CeSi2 in P6/mmm was studied in PBEsol, where its phonon-limited resistivity at 300 K along the best direction equals 11.46 μΩ cm, its ratio of the highest to the lowest resistivity by direction equals 2.54, its phonon-limited resistivity at 77 K by Ziman's formula equals 1.54 μΩ cm, its rise of the phonon-limited resistivity with temperature at 300 K equals 0.41 % per K, its Drude lifetime of the electrons at 300 K equals 26.3 fs and its plasma energy in PBEsol equals 3.60 eV.
Within r²SCAN, orthorhombic LiFeVO4 in Cmcm is found to have a volume of 10.8 Å³/atom.
Within r²SCAN, rhombohedral SnP3 in R-3m is found to have a density of 4.13 g/cm³, a cohesive energy of 3.38 eV/atom and a states at Fermi level of 0.21 per eV per atom. Experimentally, it has a density of 4.1 g/cm³ (273 K).
B1 HfN was studied in PBEsol, where its lattice constant a equals 4.490 Å, its density equals 14.12 g/cm³, its mean distance to the nearest neighbour equals 2.245 Å, its shortest distance from N to its first shell of neighbours equals 2.245 Å and its longest distance from N to its first shell of neighbours equals 2.245 Å. As measured, it has a = 4.512 Å (cubic, 298 K, X-ray diffraction) and a density of 13.8 g/cm³.
Within derived from HSE06, and from the study of self-trapping (r2SCAN, with the carrier's self-interaction removed), KTcO4 in Pnma is found to have a computed band gap less the depth of the self-trapped hole's level of 2.71 eV.
Within HSEsol, trigonal Y2GeCl2 in P-3m1 is found to have a computed least direct gap of 0.96 eV and a density of 3.98 g/cm³.
Within PBEsol, tetragonal ThPd2Si2 in I4/mmm is found to have a bulk modulus of 161 GPa.
face-centered cubic Ir (+6.75% shear, axes [001] and [110]) was studied in r²SCAN, where its phonon-limited resistivity at 300 K equals 5.7 μΩ cm. In the lab, unstrained Ir (fcc, Fm-3m) shows a resistivity of 5.3 μΩ cm (273 K).
cubic Cs2ThUTe6 in Fm-3m was studied in r2SCAN+rVV10, where its density equals 5.82 g/cm³, its energy above competing phases equals 120 meV/atom, its cohesive energy equals 4.01 eV/atom and its states at Fermi level equals 0.37 per eV per atom.
orthorhombic NaLi5MnCl8 in Immm was studied in HSE06 (remark: doubtful: it includes the strain energy of another functional's geometry), where its energy of mixing from Na6MnCl8 and Li6MnCl8 in the Fm-3m structure equals 9.614 meV/atom.
Within r2SCAN+rVV10, monoclinic BeScSiO4(OH) in P21/c is found to have a density of 3.10 g/cm³, an energy above competing phases of 17 meV/atom and a cohesive energy of 6.25 eV/atom.
LiTaO3 in P6322 was studied in PBE, where its volume equals 10.1 Å³/atom. As measured, LiTaO3 (R3c) has a volume of 10.56 Å³/atom (diffraction).
Within r²SCAN, hexagonal NbC in P63/mmc is found to have a resistivity times mean free path, ρλ (in the basal plane) of 18.04 10⁻¹⁶ Ω m², a resistivity times mean free path, ρλ (along c) of 5.282 10⁻¹⁶ Ω m², a Poisson's ratio (Hill average) of 0.309, a longitudinal speed of sound in a polycrystal of 7.917 km/s, a transverse speed of sound in a polycrystal of 4.162 km/s and an elastic Debye temperature of 619.0 K. Experimentally, NbC (Fm-3m) has a Poisson's ratio of 0.22 (298 K) and a Debye temperature of 790 K (calorimetric, T³ term of the low-temperature heat capacity).
orthorhombic KSi2N3 in Imm2 was studied in r2SCAN+rVV10, where its volume equals 11.1 Å³/atom.
Within LDA (VWN), trigonal BaAlGeH in P3m1 (under biaxial strain of +1% in the (0001) plane) (remark: doubtful) is found to have a hole mass (harmonic mean over directions) of 0.599 m_e.
Within PET-MAD-S 1.6 (machine-learned potential), SbCuS2 in P3m1 is found to have a shear modulus (Hill average) of 24.24 GPa, a Young's modulus (Hill average) of 65.36 GPa, an elastic constant C11 of 106.9 GPa, an elastic constant C12 of 51.34 GPa, an elastic constant C13 of 51.53 GPa and an elastic constant C33 of 124.1 GPa.